At the HSE level, the Sr3Ti2O5F4 (001) surface [I4/mmm, No. 139] (top layer F, then Sr, from the bulk band edges) shows a valence band maximum below the vacuum level of 6.42 eV.
According to HSE, the calcium molybdate (001) surface [C2/m, No. 12] (top layer 2 O, then Ca, from the bulk band edges) has a valence band maximum below the vacuum level of 8.20 eV.
According to r2SCAN+rVV10, the C16H15CdClN2O2S (010) surface [P-1, No. 2] (top layer H, then H (out of CH), C (out of CH), H, 3 H, H and 3 C, from the bulk band edges) has a valence band maximum below the vacuum level of 4.95 eV.
At the r2SCAN+rVV10 level, the (100) surface of Cd5S2Se3 [C2] (4.7 Å film) shows a valence band maximum below the vacuum level of 6.21 eV.
At the r²SCAN level, the GeSi15 (113) surface [P-1, No. 2] (top layer GeSi15, then GeSi15, from the bulk band edges) shows a valence band maximum below the vacuum level of 5.03 eV.
According to HSE, the (110) surface of Ca3CuIrO6 [C2/c] (ending in CaO over O, from the bulk band edges) has a valence band maximum below the vacuum level of 4.56 eV.
According to r²SCAN, the (10-1) surface of FeRuO4 [P21/c] (ending in 2 O over FeRu, from the bulk band edges) has a valence band maximum below the vacuum level of 6.96 eV.
At the HSE level, the BaCaV2O7 (101) surface [Pnma, No. 62] (top layer 2 O, then Ca, from the bulk band edges) shows a valence band maximum below the vacuum level of 8.02 eV.
According to r²SCAN, the (11-20) surface of Ca3WO6 [R-3] (ending in half a plane of O over 2 Ca, 2 O and Ca, from the bulk band edges) has a valence band maximum below the vacuum level of 5.12 eV.
At the r²SCAN level, the Ba2ZnTeO6 (11-1) surface [C2/m, No. 12] shows a valence band maximum below the vacuum level of 4.71 eV.
At the r²SCAN level, the Ge2SeTe (010) surface [Cm, No. 8] (8.1 Å thick film) shows a valence band maximum below the vacuum level of 5.08 eV.
At the HSE level, the Fe2Nb2O7 (010) surface [C2/m, No. 12] (4.0 Å thick film) (remark: doubtful: this k-mesh is coarse for a metal) shows a valence band maximum below the vacuum level of 6.23 eV.
According to r²SCAN, the potassium dithioferrate (001) surface [Pbca, No. 61] has a valence band maximum below the vacuum level of 5.03 eV.
At the r²SCAN level, the (001) surface of Ba2UN3 [Cmme] shows a valence band maximum below the vacuum level of 2.44 eV.
At the r²SCAN level, the Ba2Nd2Co4O11 (011) surface [Pmmm, No. 47] (top layer a half layer of O, then O, from the bulk band edges) (remark: 4f levels left out) shows a valence band maximum below the vacuum level of 4.94 eV.
At the r²SCAN level, the (111) surface of Nd2MgZrO6 [P21/c] (remark: 4f levels left out) shows a valence band maximum below the vacuum level of 6.17 eV.
According to r²SCAN, the (10-1) surface of KBiO(SO4) [P-1] has a valence band maximum below the vacuum level of 6.48 eV.
At the r2SCAN+U level, the (011) surface plane of LaNiO2(O2) [P-1, No. 2] (top layer O, then LaNi, from the bulk band edges) shows a valence band maximum below the vacuum level of 5.25 eV.
According to HSE, an atomically thin sheet of SnPtO4 has a valence band maximum below the vacuum level of 8.52 eV.
At the HSE level, the Ba2CaB6O12 (10-110) surface [R-3c, No. 167] (top layer O, then O and O, from the bulk band edges) shows a valence band maximum below the vacuum level of 7.63 eV.
According to r2SCAN+rVV10, the (001) surface of pyrite-type PbO2 [Pa-3] (10.8 Å film) has a valence band maximum below the vacuum level of 7.88 eV.
According to r2SCAN+rVV10, the BiAsS3 (001) surface [Pnma, No. 62] (top layer S, then Bi, from the bulk band edges) has a valence band maximum below the vacuum level of 5.61 eV.
At the HISS+SOC level, the Fr2NiCl6 (110) surface [Fm-3m, No. 225] (14.5 Å thick film) shows a valence band maximum below the vacuum level of 8.08 eV.
At the HSE level, the Hf2Ru3Sb2 (01-12) surface [R3m, No. 160] (top layer Ru, then 2 Hf, from the bulk band edges) shows a valence band maximum below the vacuum level of 3.76 eV.
At the HSE level, the (101) surface of Zr2Pt2GaBi [I-42d] (ending in half a plane of Pt over ZrBi, from the bulk band edges) shows a valence band maximum below the vacuum level of 4.39 eV.
At the r²SCAN level, the monoclinic KYW (110) surface (top layer O, then 2 O, from the bulk band edges) shows a valence band maximum below the vacuum level of 7.31 eV.
At the r²SCAN level, the (100) surface of orthorhombic Sr2Ge [Pnma] (ending in Sr over Sr, from the bulk band edges) shows a valence band maximum below the vacuum level of 2.29 eV.
At the r2SCAN+rVV10 level, the (110) surface of Cd3BeTe4 [I-42m] (ending in Te over 2 Cd, from the bulk band edges) shows a valence band maximum below the vacuum level of 5.46 eV.
At the r²SCAN level, the CaBi2PdO6 (01-12) surface [R3, No. 146] (top layer 2 O, then Ca, from the bulk band edges) shows a valence band maximum below the vacuum level of 4.08 eV.
At the HSE level, the In3Al5O12 (100) surface [Ia-3d, No. 230] (top layer a half layer of InAl, then 2 O, from the bulk band edges) shows a valence band maximum below the vacuum level of 8.25 eV.
At the r2SCAN+U level, the α-manganese tetrafluoride (110) surface (top layer a half layer of F, then a half layer of F, F and F, from the bulk band edges) shows a valence band maximum below the vacuum level of 11.35 eV.
When Fe2O3 (hematite (alpha, corundum type), R-3c) is measured, the surface ionisation energy is 6.6 eV (film, photoelectron spectroscopy). According to r2SCAN+U, the Rh2O3(II)-type iron(III) oxide (101) surface [Pbcn, No. 60] (top layer O, then Fe, from the bulk band edges) has a valence band maximum below the vacuum level of 6.49 eV.